Computed values

Task: estimate the r2SCAN meta-GGA result for SrPoO3 (Pnma).
Answer: volume per atom 15.8 Å^3/atom

Task: estimate the r2SCAN+U result for NbAgF6 (No. 148).
Answer: volume per atom 16.1 Å^3/atom

Task: estimate the Stillinger-Weber (force field) result for HgCd3S4 (No. 115).
Answer: volume per atom 24.9 Å^3/atom

Task: estimate the GGA-PBE result for RhIr (No. 123).
Answer: volume per atom 14.3 Å^3/atom

Task: estimate the r2SCAN meta-GGA result for BaP2TeO8 (C2).
Answer: volume per atom 14.2 Å^3/atom

Q: What does HSE06 hybrid DFT give for PdSr2O3 (No. 71)?
A: The volume per atom is 15.0 Å^3/atom.
In the lab, PdSr2O3 (Immm) shows a volume of 15.05 Å³/atom (diffraction).

Q: What does vdW-DF-cx give for fluorite-type LuH2 (Fm-3m) (+1.5% biaxial strain in the (001) plane)?
A: The volume per atom is 10.4 Å^3/atom.
Experimentally, unstrained LuH2 (Fm-3m) has a volume of 10.62 Å³/atom (diffraction).

Task: estimate the r2SCAN+rVV10 result for Cs2SeI4 (No. 139).
Answer: volume per atom 45.9 Å^3/atom

Q: What does r2SCAN+U give for Mo2FeCaO8 (No. 3)?
A: The volume per atom is 12.0 Å^3/atom.

Task: estimate the r2SCAN+U result for OsUAgO6 (No. 4).
Answer: volume per atom 13.8 Å^3/atom

Q: What does GGA-PBEsol give for In2ZnIr3 (No. 164)?
A: The volume per atom is 15.5 Å^3/atom.

Q: What does HSEsol give for NiAs-type magnesium telluride?
A: The volume per atom is 25.6 Å^3/atom.
Measurements on MgTe (P63mc) find a volume of 32.42 Å³/atom (diffraction).

Task: estimate the r2SCAN meta-GGA result for Cs2PtAs2 (Cmme).
Answer: volume per atom 36.8 Å^3/atom

Q: What does r2SCAN+rVV10 give for HgTl2O2 (No. 14)?
A: The volume per atom is 20.8 Å^3/atom.

Task: estimate the DFT-LDA result for zinc-blende ZnS (F-43m).
Answer: volume per atom 18.5 Å^3/atom
In experiments on ZnS (F-43m), the volume is 19.09 Å³/atom (diffraction).

Task: estimate the GGA-PBE result for CrHf2N3 (No. 69).
Answer: volume per atom 11.0 Å^3/atom